First-principles data

* ThPo₂Br₂ [C2/m, #12], 300 K: r²SCAN+rVV10 median free path (heat carriers) 20 nm, median speed (heat carriers) 1.2 km/s, median lifetime (heat carriers) 15 ps
* Fe2PtCu [Cmmm]: r2SCAN meta-GGA sizes of spin moments (with spin-orbit coupling, Fe) 3.10 μB, sizes of spin moments (with spin-orbit coupling, Pt) 0.38 μB, net spin moment (with spin-orbit coupling) 6.40 μB per formula unit
* La3Pd2Ge4 [C2/m], +0.5% uniaxial strain along [010]: MACE-MPA-0 (machine-learned potential) energy relative to the unstrained cell 0.151 meV/atom, uniaxial stress, positive in tension 0.419 GPa
* barium yttrium oxide [Pnma, #62]: r2SCAN meta-GGA mean Bader basin volume (Ba) 22.4 Å³, mean Bader basin volume (Y) 12.6 Å³, mean Bader basin volume (O) 15.4 Å³
* rutile (titanium(IV) oxide), F atom occupying an O lattice site adjacent to an Al atom occupying a Ti lattice site: HSE06 hybrid DFT (remark: sensitive to the host's soft mode) binding energy (positive if they attract) (Al_Ti(0) + F_O(+1) → Al_Ti–F_O(+1)) 0.11 eV, binding energy (positive if they attract) (Al_Ti(-1) + F_O(+1) → Al_Ti–F_O(0)) 0.13 eV, binding energy (positive if they attract) (Al_Ti(-1) + F_O(0) → Al_Ti–F_O(-1)) 0.09 eV
* HgZnSe2 [P3m1], on the lattice of HgZnS2: HSE06 hybrid DFT calculated smallest direct gap 0.912 eV
* calcite calcium carbonate, holes: r²SCAN with spin–orbit coupling Seebeck coefficient at 300 K (doping 1e+18 per cm³) 760 μV/K, Seebeck coefficient at 300 K (doping 1e+19 per cm³) 562 μV/K, Seebeck coefficient at 300 K (doping 1e+20 per cm³) 365 μV/K, Seebeck coefficient at 300 K (doping 1e+21 per cm³) 176 μV/K
* P4̄m2 HgCdTe₂(100) [zincblende (110)] with a Pnma PdGe(101) overlayer: r²SCAN+rVV10 (remark: this method failed a lab check: work of separation) work of separation 0.96 J/m²
* Ti2CBi [Pmmn]: r²SCAN+rVV10 mean Bader charge (Ti) 1.43 e, mean Bader charge (C) -2.09 e, mean Bader charge (Bi) -0.76 e
* Mg₂Cd₃Te₅ [I4̄m2, #119], (100) surface, film 4.6 angstroms in thickness: HSE06 hybrid DFT calculated smallest direct gap 3.005 eV; vs observed: Cd0.6Mg0.4Te (alloy, F-43m): band gap = 2.35 eV (film, 5 K)
* La₂Pt₂In [P4/mbm, #127]: SevenNet-0 (machine-learned potential) energy of formation -1.09 eV/atom
* beta-indium(II) selenide [P6₃/mmc, #194], I atom occupying a Se lattice site, at the defect's most favorable μ limit: r²SCAN+rVV10 with HSE06 band edges (remark: further charges may be stable) formation energy with Fermi level in mid gap 0.68 eV
* Tl2SnClF5 [I4mm]: r²SCAN+rVV10 mean Bader basin volume (Tl) 28.6 Å³, mean Bader basin volume (Sn) 9.5 Å³, mean Bader basin volume (Cl) 26.2 Å³, mean Bader basin volume (F) 15.6 Å³
* BaNiSbH₂ [P6₃/mmc, #194]: r2SCAN meta-GGA plasma frequency 3.83 eV, rms Fermi velocity 5.47 ×10⁵ m/s, resistivity times mean free path 18.7 ×10⁻¹⁶ Ω m², lowest plasma frequency 3.76 eV, highest plasma frequency 3.95 eV, resistivity times mean free path along best axis 18.0 ×10⁻¹⁶ Ω m²
* Sc4SbAs2Se [P2/m], 121Sb Mössbauer spectrum: r2SCAN meta-GGA isomer shift against InSb (Sb) 1.40 mm/s, quadrupole coupling (Sb) -0.44 mm/s, field gradient Vzz (Sb) 1.01 ×10²¹ V/m², field gradient's asymmetry (Sb) 0.50
* HgAt₂ [P4₂/nmc, #137]: r²SCAN+D3(BJ) lowest optical phonon at the zone centre (negative if imaginary) 10.89 cm⁻¹
* WTaRuNi [Pmmm]: DFT (PBEsol) volume 14.2 Å³/atom
* NaAgPo [P4/nmm, #129]: HSE06 hybrid DFT calculated band gap 0.27 eV
* SrCaYRuO₆ [Pc, #7], 300 K: r2SCAN meta-GGA lattice thermal conductivity (a) 2.7 W/(m K), lattice thermal conductivity (b) 2.8 W/(m K), lattice thermal conductivity (c) 2.6 W/(m K)
* Ni(NO₃)₂·4H₂O [P1̄, #2]: HSE06 hybrid DFT calculated least direct gap 5.30 eV
* Hf₂TiPt₄Sb₄ [I4̄2m, #121]: r2SCAN meta-GGA volume 22.4 Å³/atom
* SnGeO₃ [P2₁/c, #14]: r²SCAN+rVV10 mean electron mass 0.56 m_e
* Ag₂CdSiSe₂S₂ [C2, #5], electrons as charge carriers: r²SCAN with spin–orbit coupling Seebeck coefficient at 600 K (doping 1e+18 per cm³) -364 μV/K, Seebeck coefficient at 600 K (doping 1e+19 per cm³) -180 μV/K, Seebeck coefficient at 600 K (doping 1e+20 per cm³) -58 μV/K
* GaAl(BO₃)₂ [R3̄, #148], (011̄2) surface, top layer half a layer of O, then half a layer of B₂O₂, half a layer of O and GaAl: r2SCAN meta-GGA calculated gap at face 4.39 eV